{"compound": "As2 Ni1 Rb2", "space_group": "Cmcm", "method": "r2SCAN+rVV10", "K0 [GPa]": 25}
{"compound": "Al2 Ca1 Cl8", "space_group": "I4_1/acd", "method": "r2SCAN+rVV10", "elastic constant C11 [GPa]": 20.3, "elastic constant C12 [GPa]": 15.6, "elastic constant C13 [GPa]": 11.6, "elastic constant C33 [GPa]": 21.6, "elastic constant C44 [GPa]": 3.5, "elastic constant C66 [GPa]": 1.5}
{"compound": "scheelite-type europium(II) molybdate", "method": "DFT-HSE06", "MFP below which phonons contribute 50% of κ_lat at 300 K (HSE06, BTE) [nm]": 14.1, "proportion of heat-carrying phonon scattering due to 4-phonon interactions at 300 K (Peierls-Boltzmann equation, HSE06 hybrid functional) [%]": 7.8}
{"compound": "U2SbO2", "space_group": "I4/mmm", "method": "DFT-r2SCAN", "Bader partial charge averaged over U sites [e]": 2.02, "Bader partial charge averaged over Sb sites [e]": -1.39, "Bader partial charge averaged over O sites [e]": -1.33}
{"compound": "ZrNb3C4", "space_group": "I4/mmm", "method": "AM05", "average volume per atom [Å³/atom]": 11}
{"compound": "Ge2 Na4 Pb1 Se6", "space_group": "C2", "method": "r2SCAN+rVV10", "mean Bader atomic volume of sodium [Å³]": 9.8, "mean Bader atomic volume of lead [Å³]": 26.5, "mean Bader atomic volume of germanium [Å³]": 16.4, "mean Bader atomic volume of selenium [Å³]": 38.5}
{"compound": "arsenic dioxide", "space_group": "Pnma", "method": "r2SCAN+rVV10", "energy above the convex hull [meV atom⁻¹]": 0.0, "energy of cohesion [eV per atom]": 4.20, "crystallographic density Dx [g/cm3]": 4.42}
{"compound": "Ba4GaTaO8", "space_group": "Cmmm", "method": "GW (G₀W₀@r2SCAN)", "theoretical VBM–CBM gap [eV]": 5.3}
{"compound": "Al1 Ge4 La2 Pt3", "space_group": "P-4m2", "method": "DFT-r2SCAN", "5d-projected local density of states at the Fermi level per eV per lanthanum atom": 0.43, "4f-projected local density of states at the Fermi level per eV per lanthanum atom": 0.092, "5d-projected local density of states at the Fermi level per eV per platinum atom": 0.20, "3p-projected local density of states at the Fermi level per eV per aluminum atom": 0.13, "4s-projected local density of states at the Fermi level per eV per germanium atom": 0.052, "4p-projected local density of states at the Fermi level per eV per germanium atom": 0.26}
{"compound": "rubidium hydride", "space_group": "R3m", "method": "M06-2X", "theoretical VBM–CBM gap [eV]": 5.7, "lab value": "RbH (Fm-3m): optical gap 4.91 eV (at an unstated temperature, by optical transmission)"}
{"compound": "Mn1 Pr2 Te5 Tl1", "space_group": "P1", "method": "DFT-r2SCAN", "crystallographic density Dx [g/cm3]": 6.44, "formation energy with respect to competing phases [meV atom⁻¹]": 42, "Fermi-level density of states [per eV per atom]": 0.02}
{"compound": "Ga1 Ru5 Ti4", "space_group": "P4/mmm", "method": "DFT-r2SCAN", "maximum ρλ over the transport axes [×10⁻¹⁶ Ω m²]": 35.8}
{"compound": "bismuth niobate", "space_group": "Cmc2_1", "method": "DFT-PBEsol", "hole effective mass (harmonic mean over directions) [m_e]": 1.444}
{"compound": "Rh1 Sr4", "space_group": "Fdd2", "method": "DFT-r2SCAN", "4d-projected local density of states at the Fermi level per eV per strontium atom": 0.55, "4d-projected local density of states at the Fermi level per eV per rhodium atom": 0.13}
{"compound": "Ti4PbSn", "space_group": "P-6m2", "method": "DFT-PBEsol", "formation energy from the elements [eV per atom]": -0.2}
{"compound": "Co3 Nb1 O8", "space_group": "Cc", "method": "r2SCAN+U", "elastic constant C44 [GPa]": 58.5, "elastic constant C55 [GPa]": 57.7, "elastic constant C66 [GPa]": 85.2, "elastic constant C15 [GPa]": -3.3, "elastic constant C25 [GPa]": -0.5, "elastic constant C35 [GPa]": -2.7}
{"compound": "TaIr5", "space_group": "Cmmm", "method": "SevenNet-0 (machine-learned potential)", "polycrystalline shear modulus in the Voigt-Reuss-Hill approximation [GPa]": 60.15, "VRH Young's modulus [GPa]": 170.3, "maximum phonon frequency at Γ (simulation cell) [1/cm]": 152.6, "isotropic Poisson ratio (VRH)": 0.416, "isotropic aggregate VP [km/s]": 4.460, "transverse wave speed cT in a polycrystalline solid [km/s]": 1.691}
{"compound": "Ca2 F6 Pd1", "space_group": "P4_2/mnm", "method": "DFT-r2SCAN", "nearest-neighbour bond length d(Pd–F) [Å]": 2.18, "nearest-neighbour bond length d(Ca–F) [Å]": 2.24}
{"compound": "Nb3 Se5", "space_group": "P1", "method": "DFT-r2SCAN", "shear elastic modulus [GPa]": 52.0, "modulus of elasticity in tension [GPa]": 127, "Poisson's ratio": 0.22, "crystallographic density Dx [g/cm3]": 6.67, "incompressibility K [GPa]": 73.5, "universal anisotropy index A^U": 0.23}
{"compound": "w-aluminum nitride", "system": "titanium–zinc complex (TiAl–ZnAl)", "method": "DFT-HSE06", "pair binding energy for EF at the VBM (energy released on pairing) [eV]": 0.05, "pair binding energy for EF at midgap (energy released on pairing) [eV]": 0.68, "pair binding energy for EF at the CBM (energy released on pairing) [eV]": -0.51, "pair binding energy for neutral pair from neutral constituents (energy released on pairing) [eV]": 3.34}
{"compound": "Ag1 La4 Te3", "space_group": "P2/c", "method": "DFT-HSE06", "theoretical VBM–CBM gap [eV]": 0.0}
{"compound": "Au3 Cu4 Zn2", "space_group": "P-1", "method": "DFT-r2SCAN", "K0 [GPa]": 147}
{"compound": "ordered In0.875Al0.125As", "space_group": "F-43m", "system": "holes", "method": "r2SCAN with spin–orbit coupling", "remark": "The undoped crystal's own electrons and holes change the coefficient by 10 μV/K or more up to 10¹⁸ per cm³ at 600 K and up to 10¹⁹ at 900 K, and the second set's often at heavier doping and lower temperature too. Those values, of which some even have their sign reversed, hang on the gap, and on giving electrons and holes the same relaxation time. r2SCAN usually makes a gap too narrow. HSE06 gives these bands a gap of 0.63 eV", "Seebeck coefficient S at T = 900 K and doping concentration 1e+18 cm⁻³ [μV K⁻¹]": -98, "Seebeck coefficient S at T = 900 K and doping concentration 1e+19 cm⁻³ [μV K⁻¹]": 316, "Seebeck coefficient S at T = 900 K and doping concentration 1e+20 cm⁻³ [μV K⁻¹]": 256, "Seebeck coefficient S at T = 900 K and doping concentration 1e+21 cm⁻³ [μV K⁻¹]": 106}
{"compound": "maricite-type AgMgVO4", "system": "fluorine atom occupying an oxygen lattice site (F_O), Wyckoff position 4c at (0.38, 0.25, 0.71)", "method": "r2SCAN with HSE06 band edges", "remark": "further charges may be stable", "ε(+1/0) − Ev [eV]": 2.62, "Ec − ε(+1/0) [eV]": 1.19}
{"compound": "ordered FeGa2.5Al0.5", "space_group": "P2_1", "system": "temperature: 300", "method": "Boltzmann equation in PET-MAD, on a structure that the potential relaxed and DFT didn't", "mean LTC at 300 K (phonon Boltzmann equation, machine-learned force field) [W/(m·K)]": 4.02, "lattice thermal conductivity along the most conductive direction at 300 K from the Boltzmann transport equation with a machine-learned potential [W/(m·K)]": 4.18, "phonon thermal conductivity κph in the direction where it is lowest, from the Boltzmann equation with an ML potential at 300 K [W/(m·K)]": 3.78, "κL anisotropy (max/min) at 300 K from the phonon BTE with an ML potential": 1.11, "directionally averaged lattice thermal conductivity κL of the isotopically pure crystal at 300 K from the phonon BTE with an ML potential [W/(m·K)]": 4.05, "average phonon linewidth-to-frequency ratio at 300 K from the Boltzmann transport equation with a machine-learned interatomic potential [%]": 1.32}
{"compound": "Ca1 Mg1 P2 Sr1", "space_group": "Cmc2_1", "method": "DFT-HSE06", "theoretical direct band gap [eV]": 2.04, "theoretical band gap with SOC [eV]": 1.76}
{"compound": "CaZrCl6", "space_group": "Fm-3m", "method": "DFT-HSE06", "average volume per atom [Å³/atom]": 35}
{"compound": "Ag1 Au1 Te2", "space_group": "C2/m", "method": "r2SCAN+rVV10", "maximum ρλ over the transport axes [×10⁻¹⁶ Ω m²]": 34.7}
{"compound": "Ca4Ta2O9", "space_group": "P21/c", "method": "DFT-r2SCAN", "shear elastic modulus [GPa]": 76.9, "modulus of elasticity in tension [GPa]": 195, "Poisson's ratio": 0.27, "crystallographic density Dx [g/cm3]": 5.79, "incompressibility K [GPa]": 141, "universal anisotropy index A^U": 0.03}
{"compound": "Au4 Zn5", "space_group": "I4/mmm", "method": "DFT-r2SCAN", "mean Bader atomic volume of gold [Å³]": 19.7, "mean Bader atomic volume of zinc [Å³]": 12.2}
{"compound": "(11-1)-oriented Cu3 Pd4 surface", "space_group": "C2/m", "method": "DFT-r2SCAN", "workfunction [eV]": 4.8}
{"compound": "Ba1 Nb1 O3", "space_group": "P6_3/mmc", "method": "DFT-r2SCAN", "smallest principal value of ħω_p [eV]": 1.48, "ratio of the second-largest to the largest principal plasma energy": 1, "flat-surface solar absorptance [%]": 68, "T_vis (daylight, 10 nm thick film) [%]": 90, "localised surface plasmon Q factor (−ε1/ε2) for 633 nm light": 0.00, "reflectance (633 nm) [%]": 20}